Computed values

formula; space group; case; functional; remark; result; lab value
AgK4S8U3; R-3m, no. 166; -; r2SCAN+rVV10; -; "magnetisation 0.20 T; spin polarisation at Fermi level 100 %"; -
YPd3/diamond(111) contact; -; -; r2SCAN with HSE06 band edges; this method failed its lab check; "electron barrier 4.20 eV; hole barrier 1.10 eV"; -
TlAuTc2O8; C2/m; -; r2SCAN+rVV10; -; "hole mass (along b) 0.86 m_e; hole mass (at 2° from c) 9.3 m_e; hole mass (at 2° from the normal to the bc plane) 42 m_e"; -
interface between La(001) and BN(0001) (layered boron nitride structure); -; -; r2SCAN+rVV10; this method failed its lab check; "work of separation 0.36 J/m²; work of adhesion (at most twice the metal's surface energy) 0.36 J/m²; contact angle 125 degrees"; -
Br8CsSn2V; P-1, no. 2; -; r2SCAN+U+rVV10; -; "calculated least direct gap 1.12 eV; calculated band gap with spin-orbit coupling 0.93 eV"; -
melt-quenched amorphous Ge17As21Te62; -; -; r2SCAN with HSE06's shift; a learned potential made the glass; refractive index at 1550 nm 4.319; -
CdCu2 Laves phase; P6_3/mmc, no. 194; -; r2SCAN meta-GGA; -; "nearest neighbours (Cu–Cu) 2.46 Å; nearest neighbours (Cu–Cd) 2.87 Å"; -
C28H18N4O4S4; P-1, no. 2; -; r2SCAN+rVV10; -; "hole mass (along b) 5.9 m_e; hole mass (at 3° from the normal to the bc plane) 7.0 m_e"; -
Sr3Ni2Al7; R-3m; -; r2SCAN meta-GGA; metallic, and in good metals electrons carry most of the heat; "bulk over shear modulus 1.50; longitudinal sound speed 5.60 km/s; transverse sound speed 3.33 km/s; mean sound speed 3.68 km/s; Debye temperature 402 K; minimum lattice thermal conductivity 0.92 W/(m K)"; -
BeZn3SeTeS2; Pmm2; -; PET-OMat-S (machine-learned potential); -; lowest optical phonon at the zone centre (negative if imaginary) 55.63 cm⁻¹; -
GaIn3P4; Pmn2_1, no. 31; -; HSE06 hybrid DFT; -; calculated band gap 1.67 eV; In0.75Ga0.25P (P63mc): band gap 1.6 eV (nanostructure, 10 K, photoluminescence assigned to band-to-band emission)
B2CuTi2; Cmmm, no. 65; -; r2SCAN meta-GGA; -; "absorption of a small sphere in water (400 to 700 nm) 14 μm²/μm³; absorption of a small sphere in water (700 to 1350 nm) 6.3 μm²/μm³"; -
SrSiAs2; I-42d; (110) surface, 5.0 Å film; HSE06 hybrid DFT; -; surface ionization energy 4.76 eV; -
BiBr5IInNa2; P1, no. 1; -; PET-OMat-S (machine-learned potential); -; lowest optical phonon at the zone centre (negative if imaginary) 30.98 cm⁻¹; -
LaHSe; P63/mmc; -; r2SCAN meta-GGA; -; electron effective mass 0.44 m_e; -
inverse spinel Ga2MgO4(001) slab; Imma, no. 74; -; r2SCAN meta-GGA; may be polar; surface energy 2.11 J/m2; -